{"formula": "Sc0.208Lu1.792O3", "sg": "Ia-3", "case": "random alloy", "xc": "HSE06", "calculated bandgap [eV]": 5.45}
{"formula": "Bi0.5La1.5O2Te", "sg": "I4/mmm, tetragonal", "case": "random solid solution", "xc": "HSE06", "calculated bandgap [eV]": 2.23}
{"formula": "Na4CuAuP2", "sg": "C2/m, monoclinic", "xc": "r²SCAN", "calculated bandgap [eV]": 0.70}
{"formula": "In2O3", "sg": "C2/m, monoclinic", "case": "under uniaxial strain of -3% in the [100] direction", "xc": "HSE06", "calculated bandgap [eV]": 2.22, "observed": "unstrained In2O3 (Ia-3): band gap = 2.6 eV (298 K, indirect)"}
{"formula": "MnFeB2(010) slab", "sg": "Amm2, orthorhombic", "case": "7.2-Å-thick slab", "xc": "r²SCAN", "calculated bandgap [eV]": 0.00}
{"formula": "InCuSe2", "sg": "R-3m, rhombohedral", "case": "keeping the YCuSe2 lattice", "xc": "HSE06", "calculated bandgap [eV]": 0.71, "observed": "unstrained InCuSe2 (phase not stated): band gap = 1.01 eV (77 K, electroreflectance)"}
{"formula": "Cs2CrCl6", "sg": "P63mc", "xc": "r2SCAN+U+rVV10", "calculated bandgap [eV]": 0.30}
{"formula": "Hf6MnZn5(001) slab", "sg": "Immm, orthorhombic", "case": "13.7-Å-thick slab", "xc": "vdW-DF-cx", "calculated bandgap [eV]": 0.00}
{"formula": "MgTe", "sg": "P63/mmc, hexagonal", "xc": "HSE06", "calculated bandgap [eV]": 1.56, "observed": "MgTe (F-43m): band gap = 3.5 eV (quoted in the Experimental column of Table 1)"}
{"formula": "MnAs2O4", "sg": "P42/mbc, tetragonal", "xc": "r2SCAN+U", "calculated bandgap [eV]": 2.33}
{"formula": "Na3MoN3", "sg": "Cc", "xc": "HSE06", "calculated bandgap [eV]": 2.52}
{"formula": "YAg6Sn6", "sg": "Immm, orthorhombic", "xc": "r²SCAN", "calculated bandgap [eV]": 0.00}